{"formula": "Pt3Ti2ZrSi3", "sg": "P3m1", "case": "under biaxial strain of +1% in the (0001) plane", "xc": "DFT (r2SCAN)", "lowest optical phonon at the zone centre (negative if imaginary) [cm⁻¹]": 74.21, "mean electronic relative permittivity": 16.09, "long-wavelength refractive index (mean over directions)": 4.012}
{"formula": "film of Rb2SnCl6(100) on CdO(100)", "xc": "r2SCAN+rVV10", "work of separation [J/m²]": 0.24, "shortest distance across [Å]": 2.91, "interface dipole [eV]": -0.35}
{"formula": "Ni2AuSe4", "sg": "P-1", "xc": "DFT (r2SCAN)", "resistivity times mean free path along worst axis [×10⁻¹⁶ Ω m²]": 42.5}
{"formula": "TcRhAcO6", "sg": "P312", "xc": "DFT (r2SCAN)", "electron mass (in the ab plane) [m_e]": 1.6, "electron mass (along c) [m_e]": 11}
{"formula": "BaSO4 (barium sulphate)", "sg": "P21/c", "xc": "DFT (r2SCAN)", "field gradient Vzz (Ba) [×10²¹ V/m²]": 5.41, "field gradient's asymmetry (Ba)": 0.70, "quadrupole coupling size (Ba) [MHz]": 30.9, "highest NQR line (Ba) [MHz]": 16.7, "field gradient Vzz (S) [×10²¹ V/m²]": 0.71, "field gradient's asymmetry (S)": 0.37, "expt.": "BaSO4 (Pnma): field gradient asymmetry = 0.68 (for S, by solid-state NMR)"}
{"formula": "InY8", "sg": "I4/mmm", "xc": "DFT (r2SCAN)", "states at the Fermi level per eV per atom of its element (Y 4d)": 0.82, "states at the Fermi level per eV per atom of its element (In 5s)": 0.020, "states at the Fermi level per eV per atom of its element (In 5p)": 0.27}
{"formula": "SiTe (silicon monotelluride)", "sg": "Cmc21", "xc": "r2SCAN+rVV10", "volume [Å³/atom]": 28.7}
{"formula": "AlCoVTi", "sg": "F-43m", "xc": "r2SCAN with spin–orbit coupling", "orbital moments (spins along a, V) [μB]": -0.008, "orbital moments (spins along a, Co) [μB]": 0.005}
{"formula": "V12N13", "sg": "P-6m2", "xc": "DFT (r2SCAN)", "shear modulus [GPa]": 262, "Young's modulus [GPa]": 629}
{"formula": "Na4KGeAs3", "sg": "Pnma", "xc": "r2SCAN+rVV10", "elastic constant (C11) [GPa]": 56.3, "elastic constant (C12) [GPa]": 13.1, "elastic constant (C13) [GPa]": 18.9, "elastic constant (C22) [GPa]": 46.3, "elastic constant (C23) [GPa]": 15.1, "elastic constant (C33) [GPa]": 50.4}
{"formula": "film of NiSi(111) on Sm2O2S(01-11)", "xc": "r2SCAN+rVV10", "shortest distance across [Å]": 1.70, "interface dipole [eV]": 1.33}
{"formula": "melt-quenched amorphous C82Si18 (ρ = 2.931 g/cm³)", "xc": "r2SCAN+rVV10", "remark": "a learned potential made the glass", "harmonic heat capacity (500 K) [J/(g K)]": 1.13, "harmonic heat capacity (600 K) [J/(g K)]": 1.25}
{"formula": "Pd9NbZr2", "sg": "P4/mmm", "xc": "DFT (r2SCAN)", "formation energy [eV/atom]": -0.64}
{"formula": "La2Cu2In", "sg": "P4/mbm", "xc": "DFT (r2SCAN)", "nearest neighbours (Cu–Cu) [Å]": 2.56, "nearest neighbours (La–Cu) [Å]": 3.02, "nearest neighbours (Cu–In) [Å]": 3.15}
{"formula": "NiYB2", "sg": "Amm2", "case": "using the YNiC2 cell parameters", "xc": "PET-OMat-S (machine-learned potential)", "remark": "without LO-TO splitting", "highest zone-center phonon [cm-1]": 1114}
{"formula": "SiGeO4", "sg": "P21/c", "xc": "DFT (r2SCAN)", "density [g/cm³]": 5.335, "mean distance to the nearest neighbour [Å]": 1.783, "lattice constant a [Å]": 5.105, "lattice constant b [Å]": 4.308, "lattice constant c [Å]": 5.105, "β of the conventional cell [°]": 114.0}
{"formula": "Ti1.25Sc3.75Si3", "sg": "P63/mcm", "case": "random alloy", "xc": "DFT (r2SCAN)", "mixing energy [meV/atom]": 51.7, "interaction parameter [eV per shared site]": 0.441, "density [g/cm³]": 3.52, "volume above Vegard's law [%]": -0.3}
{"formula": "ZrGe2O6", "sg": "C2/c", "case": "Ge antisite on the Zr site", "xc": "r2SCAN with HSE06 band edges", "transition level above valence band (+1/0) [eV]": 1.12, "transition level below conduction band (+1/0) [eV]": 4.93, "transition level above valence band (0/-2) [eV]": 4.91, "transition level below conduction band (0/-2) [eV]": 1.14}
{"formula": "ZnSc4N3", "sg": "P63/mmc", "xc": "DFT (r2SCAN)", "bulk modulus [GPa]": 138}
{"formula": "In3SbO6", "sg": "R-3", "xc": "DFT (r2SCAN)", "shear modulus [GPa]": 48, "Young's modulus [GPa]": 131}
{"formula": "cubic indium mononitride", "case": "conduction-band electrons", "xc": "r2SCAN with spin–orbit coupling", "remark": "The undoped crystal's own electrons and holes change the coefficient by 10 μV/K or more up to 10¹⁸ per cm³ at 300 K, up to 10¹⁹ at 600 K and up to 10¹⁹ at 900 K, and the second set's often at heavier doping and lower temperature too. Those values hang on the gap, and on giving electrons and holes the same relaxation time. r2SCAN can close a real gap. HSE06 gives these bands a gap of 0.48 eV", "highest power factor over relaxation time (300 K) [×10¹⁰ W/(m K² s)]": 0.52, "highest power factor over relaxation time (600 K) [×10¹⁰ W/(m K² s)]": 2.0, "highest power factor over relaxation time (900 K) [×10¹⁰ W/(m K² s)]": 3.9}
{"formula": "wurtzite BeO", "sg": "P63mc", "case": "+1.5% biaxial strain in the (11-20) plane", "xc": "SCAN", "volume [Å³/atom]": 7.0, "expt.": "unstrained BeO (P63mc): volume = 6.90 Å³/atom (diffraction)"}
{"formula": "Au2Sb", "sg": "Cmcm", "xc": "DFT (r2SCAN)", "plasma frequency [eV]": 7.24, "rms Fermi velocity [×10⁵ m/s]": 10.5, "resistivity times mean free path [×10⁻¹⁶ Ω m²]": 10.7, "lowest plasma frequency [eV]": 6.86, "highest plasma frequency [eV]": 7.82, "resistivity times mean free path along best axis [×10⁻¹⁶ Ω m²]": 9.56}
{"formula": "AlZnMgSc", "sg": "Pmmm", "xc": "DFT (r2SCAN)", "states at the Fermi level per eV per atom of its element (Sc 3d)": 0.70, "states at the Fermi level per eV per atom of its element (Zn 3d)": 0.010, "states at the Fermi level per eV per atom of its element (Al 3p)": 0.28}